DFT results

| formula | symmetry | case | observed | theory | average volume per atom [Å^3/atom] |
|---|---|---|---|---|---|
| tetragonal Nb5MoGa2 | #115 | - | - | r²SCAN | 17 |
| orthorhombic hafnium oxide | #60 | - | HfO2 (P21/c): volume = 11.53 Å³/atom (diffraction) | r²SCAN | 12 |
| cubic Fr2NaGdCl6 | #225 | - | - | r2SCAN+rVV10 | 31 |
| orthorhombic In5As3SO2 | #25 | -0.8% [100] uniaxial strain | - | PET-OMat-S (machine-learned potential) | 27 |
| monoclinic In3GaTeSe2S | #10 | - | - | rev-vdW-DF2 | 29 |
| orthorhombic Cs2PdBi2 | #63 | - | - | r²SCAN | 42 |
| SrInPuBr6 | P-31c | - | - | r2SCAN+U | 39 |
| Sc3ZrAl2 | P4/mmm | - | - | r²SCAN | 21 |
| tetragonal calcium molybdate | #125 | - | CaMoO4 (I41/a): volume = 12.98 Å³/atom (diffraction) | r²SCAN | 13 |
| rhombohedral KYSSe | #160 | - | - | LAK | 28 |
| monoclinic Cd4S3Se | #8 | - | - | PBEsol | 26 |
| orthorhombic V3Rh2Pt | #74 | - | - | r²SCAN | 14 |